Measured properties

When Sr3Al2O6 (Pa-3, Z = 24, neutron powder diffraction) is measured, the volume of the conventional unit cell is 3976 Å³, or 15.06 Å³ per atom.
Researchers measured UPTe (UGeTe type, I4/mmm, Z = 4) and found that its volume of the conventional unit cell is 286.2 Å³, or 23.85 Å³ per atom.
Researchers measured CuGa2O4 (spinel, Fd-3m, 56 atoms per cell) and found that its volume of the conventional unit cell is 572.6 Å³, or 10.23 Å³ per atom.
When Cs2PbCl6 (Fm-3m, Z = 4, diffraction) is measured, the volume of the conventional unit cell is 1130 Å³, or 31.38 Å³ per atom.
When Ni3Sn2S2 (R-3m, hexagonal axes, 21 atoms per cell, powder neutron diffraction at room temperature) is measured, the volume of the conventional unit cell is 342.4 Å³, or 16.30 Å³ per atom.
When AlCo (CsCl type, Pm-3m, 2 atoms per cell) is measured, the volume of the conventional unit cell is 23.31 Å³, or 11.65 Å³ per atom.
Researchers measured CuGaS2 (chalcopyrite, I-42d, 16 atoms per cell) and found that its volume of the conventional unit cell is 299.8 Å³, or 18.74 Å³ per atom.
When Cr2MnO4 (spinel, Fd-3m, Z = 8) is measured, the volume of the conventional unit cell is 601.2 Å³, or 10.74 Å³ per atom.
Researchers measured U (P42nm, 30 atoms per cell, diffraction) and found that its volume of the conventional unit cell is 616.4 Å³, or 20.55 Å³ per atom.
When IrSn2 (fluorite type, Fm-3m, 12 atoms per cell) is measured, the volume of the conventional unit cell is 254.6 Å³, or 21.22 Å³ per atom.
When Ga3Nd5 (Cr5B3 type, I4/mcm, 32 atoms per cell) is measured, the volume of the conventional unit cell is 894.1 Å³, or 27.94 Å³ per atom.
When LiMnCrF6 (trigonal, P321, 27 atoms per cell) is measured, the volume of the conventional unit cell is 306.9 Å³, or 11.37 Å³ per atom.
Researchers measured LiBi (P4/mmm, Z = 1, room-temperature powder X-ray diffraction) and found that its volume of the conventional unit cell is 48.04 Å³, or 24.02 Å³ per atom.
When Ba3B6O11F2 (P21, 44 atoms per cell, 296 K, diffraction) is measured, the volume of the conventional unit cell is 529.1 Å³, or 12.03 Å³ per atom.
Researchers measured ZnS (zincblende, F-43m, 8 atoms per cell, 298 K) and found that its volume of the conventional unit cell is 158.8 Å³, or 19.85 Å³ per atom.
Researchers measured CdS2 (Pa-3, 12 atoms per cell, powder) and found that its volume of the conventional unit cell is 250.4 Å³, or 20.87 Å³ per atom.
Researchers measured Ba2NiH6O6 (P21/c, Z = 2, 298 K, diffraction) and found that its volume of the conventional unit cell is 317.5 Å³, or 10.58 Å³ per atom.
When TlAgI2 (I4/mcm, 16 atoms per cell, 300 K, X-ray diffraction) is measured, the volume of the conventional unit cell is 534.1 Å³, or 33.38 Å³ per atom.
Researchers measured LaH2 (Fm-3m, 12 atoms per cell, diffraction) and found that its volume of the conventional unit cell is 181.1 Å³, or 15.09 Å³ per atom.
Researchers measured Pb2Cl2CO3 (phosgenite type, P4/mbm, Z = 4) and found that its volume of the conventional unit cell is 587.8 Å³, or 18.37 Å³ per atom.
When Sm4Ga16Co3 (P4/mmm, Z = 1, 293 K, diffraction) is measured, the volume of the conventional unit cell is 409.7 Å³, or 17.81 Å³ per atom.
Researchers measured TlBa2CaCu2O7 (1212 type, single Tl-O layer, P4/mmm, Z = 1, nominal O7) and found that its volume of the conventional unit cell is 188.5 Å³, or 14.50 Å³ per atom.
Researchers measured MnCu2SnS4 (I-42m, 16 atoms per cell, single crystal, 300 K, single-crystal neutron diffraction) and found that its volume of the conventional unit cell is 328.9 Å³, or 20.56 Å³ per atom.
Researchers measured PrH3CSO7 (P41, Z = 4, 296 K, diffraction) and found that its volume of the conventional unit cell is 573.1 Å³, or 11.02 Å³ per atom.
When Pb2N2O7F2 (Amm2, Z = 2, 173 K, diffraction) is measured, the volume of the conventional unit cell is 381.6 Å³, or 14.68 Å³ per atom.
When RbTeAu (P63/mmc, Z = 2, diffraction) is measured, the volume of the conventional unit cell is 196.8 Å³, or 32.81 Å³ per atom.
When Sm2Zr2O7 (Fd-3m, Z = 8) is measured, the volume of the conventional unit cell is 1174 Å³, or 13.34 Å³ per atom.
Researchers measured Zr4Ru2N (Fd-3m, Z = 16, powder, X-ray diffraction) and found that its volume of the conventional unit cell is 1861 Å³, or 16.61 Å³ per atom.
When CaFe4As3 (Pnma, Z = 4, 100 K, diffraction) is measured, the volume of the conventional unit cell is 511.8 Å³, or 15.99 Å³ per atom.
Researchers measured UCo4B4 (CeCo4B4 type, P42/nmc, 18 atoms per cell, X-ray diffraction) and found that its volume of the conventional unit cell is 182.8 Å³, or 10.16 Å³ per atom.
Researchers measured La16Al13 (P-62m, 29 atoms per cell, diffraction) and found that its volume of the conventional unit cell is 816.7 Å³, or 28.16 Å³ per atom.
Researchers measured SnPd3 (Pm-3m, Z = 1) and found that its volume of the conventional unit cell is 62.81 Å³, or 15.70 Å³ per atom.